[BLYP] D03 GaFe₃ (remark: from a calculation that gave no moduli): C11 = 115 GPa, C12 = 139 GPa, C13 = 139 GPa, C33 = 115 GPa, C44 = 95.2 GPa, C66 = 95.2 GPa
[r²SCAN] tetragonal Cu₂ScGdO₂Te₂ (P4mm): C11 = 169.1 GPa, C12 = 45.33 GPa, C13 = 51.95 GPa, C33 = 117.7 GPa, C44 = -1.42 GPa, maximum atom-resolved spin moment = 6.914 μ_B
[LDA] rhombohedral MgSrBr₂ (R3̄m): C11 = 15.67 GPa, C12 = 4.36 GPa, C13 = 1.27 GPa, C33 = 20.53 GPa, C44 = -2.31 GPa
[r²SCAN+D3] hexagonal SnMn₃ (P6₃/mmc) (remark: in the listed cell's axes, as a mean over any domains of the calculated Cmcm structure): C11 = 128 GPa, C12 = 40.6 GPa, C13 = 42.1 GPa, C33 = 154 GPa, C44 = 39.0 GPa, C66 = 43.6 GPa [lab value: C13 = 18.1 GPa (hexagonal kagome, antiferromagnetic, single crystal, 300 K, resonant ultrasound spectroscopy), C33 = 165.3 GPa (hexagonal kagome, antiferromagnetic, single crystal, 300 K, resonant ultrasound spectroscopy), C44 = 52 GPa (hexagonal kagome, antiferromagnetic, single crystal, 300 K, resonant ultrasound spectroscopy), C66 = 50.8 GPa (hexagonal kagome, antiferromagnetic, single crystal, 300 K, resonant ultrasound spectroscopy)]
[MACE-MPA-0 (machine-learned potential)] tetragonal Li₂RbAgTe₂ (P4mm): C11 = 48.65 GPa, C12 = 11.47 GPa, C13 = 17.27 GPa, C33 = 35.50 GPa, C44 = -8.05 GPa
[GGA-PBEsol] rhombohedral AuScTe₂ (R3̄m) (remark: doubtful: the cell is unstable against strain in DFT): C11 = 100.4 GPa, C12 = 49.14 GPa, C13 = 62.90 GPa, C33 = 92.55 GPa, C44 = -16.35 GPa
[LDA] rhombohedral Pb₃HgS₃Se (R3m) (remark: doubtful: the cell is unstable against strain in DFT): C11 = 72.54 GPa, C12 = 82.59 GPa, C13 = 54.12 GPa, C33 = 91.44 GPa, C44 = -14.97 GPa
[MACE-MPA-0 (machine-learned potential)] GeSb3 (R-3m): C11 = 68.26 GPa, C12 = 33.48 GPa, C13 = 24.36 GPa, C33 = 37.54 GPa, C44 = -6.37 GPa, highest zone-center phonon frequency of the computed cell = 161.0 cm-1
[SevenNet-0 (machine-learned potential)] cubic Ga₂CuPd (Fm3̄m): C11 = 113.1 GPa, C12 = 128.5 GPa, C44 = 16.13 GPa